Simulation summary

Compound & Symmetry & Case & measured & Method & Result \\
\hline
Sn2AsI2 & P-3m1, #164 & - & - & r2SCAN+rVV10 & net magnetic moment 0.00 μB per atom \\
HfSSe & Cm, #8 & atomically thin sheet, number of layers: 1 & - & PBE+D3(BJ) & cleavage energy 0.40 J/m² \\
F2Pb & Fm-3m & - & Poisson's ratio = 0.334 (fluorite, 298 K, Hill average of single-crystal elastic constants, resonance), longitudinal speed of sound = 3.407 km/s (fluorite, 298 K, Hill average of single-crystal elastic constants, resonance), transverse speed of sound = 1.717 km/s (fluorite, single crystal, 300 K, Hill average of single-crystal constants, ultrasonic pulse), Debye temperature = 225 K (cubic, single crystal) & DFT-PBEsol & Poisson's ratio (Hill average) 0.359; longitudinal speed of sound in a polycrystal 3.710 km/s; transverse speed of sound in a polycrystal 1.741 km/s; elastic Debye temperature 226.7 K \\
LuCu5S4 & C2/c, #15 & - & - & DFT-PBE & net magnetic moment 0.00 μB per atom \\
TlVHBr2 & Pmn21 & - & - & r2SCAN+U+rVV10 & formation energy -0.66 eV per atom \\
Zr3Pd & P4/mmm & - & - & DFT-PBE & spin polarisation of the current, negative for the minority spin 0.0 % \\
Mg2ZnNi3O6 & C2/m & double counting: following, kelvin: 600 & - & PBEsol+DMFT at 600 K & magnetic ions' share of the states at the poorer edge of the gap by DMFT, taken as 0 if there is no gap or a wide band sets it 0.0 % \\
Rb4(O2)Br2 & I4/mmm & - & - & hybrid DFT (HSE06) & calculated band gap 2.63 eV \\
zirconium disulfide (ZrS2) & - & atomically thin sheet, double layer, interlayer rotation 180°, S over a subsurface S site & - & PBE+D3(BJ) & binding energy of the two layers 0.364 J/m² \\
BaCu2S2 & P-3m1 & - & BaCu2S2 (Pnma): volume = 19.67 Å³/atom (diffraction) & DFT (r2SCAN) & volume 20.1 Å³ per atom \\
HoAu3 & Pmma, #51 & - & - & DFT-PBE & bulk modulus 107 GPa \\
Y2Zr3IrPt2 & Cmcm & - & - & DFT (r2SCAN) & density 10.18 g/cm³; energy above competing phases 65 meV/atom; cohesive energy 6.40 eV/atom; states at Fermi level 0.95 per eV per atom \\
TaOI2 & C2/m & - & - & HSE06+D3 & formation energy -1.37 eV per atom \\
Na2LiAlF6 & Ibca, #73 & - & - & r2SCAN, of the electrons alone, at long wavelengths & birefringence 0.001; refractive index 1.349 \\
L21 NbRu2Al & - & under 6 GPa & - & AM05 & density of states within about 0.2 eV of the Fermi level 0.088 states/eV per atom \\
(110) SrNiSi3 surface & I4mm, #107 & spin polarisation off & - & DFT (r2SCAN) & work function 3.72 eV \\
β-strontium disilicide & - & - & volume = 22.63 Å³/atom (diffraction) & DFT (r2SCAN) & volume 22.8 Å³ per atom \\
AgAl6 & R-3, #148 & - & - & DFT-PBEsol & lowest optical phonon at the zone centre (negative if imaginary) 100.2 cm⁻¹; resistivity from phonons at 300 K (in the basal plane) 6.617 μΩ cm; resistivity from phonons at 300 K (along c) 6.546 μΩ cm; electron-phonon coupling constant λ 0.476; electrons' mean free path at 300 K 12.84 nm \\
Li2Ba & Imma, #74 & - & - & DFT (r2SCAN) & formation energy 0.01 eV per atom \\
Na2NiP & Cmcm, #63 & - & - & DFT (r2SCAN) & volume 18.9 Å³ per atom \\
CaLu2Po4 & Imma & - & - & r2SCAN+rVV10 & hole mass in the heaviest direction 0.47 mₑ; holes' distance to the next band at their edge 0.01 eV; electrons' least distance to the next band, among the states near their edge 0.06 eV; holes' least distance to the next band, among the states near their edge 0.00 eV \\
cubic magnesium silicide & - & uniaxial [001] strain of +3%, laterally clamped & - & r2SCAN+rVV10 & energy relative to the unstrained cell 7.351 meV/atom; uniaxial stress, positive in tension 3.672 GPa \\
Ag3O & P-31m, #162 & - & - & DFT (r2SCAN) & density 9.23 g/cm³; energy above competing phases -16 meV/atom; states at Fermi level 0.14 per eV per atom \\
Nb3V & Fm-3m, #225 & - & - & BLYP & calculated band gap 0.00 eV \\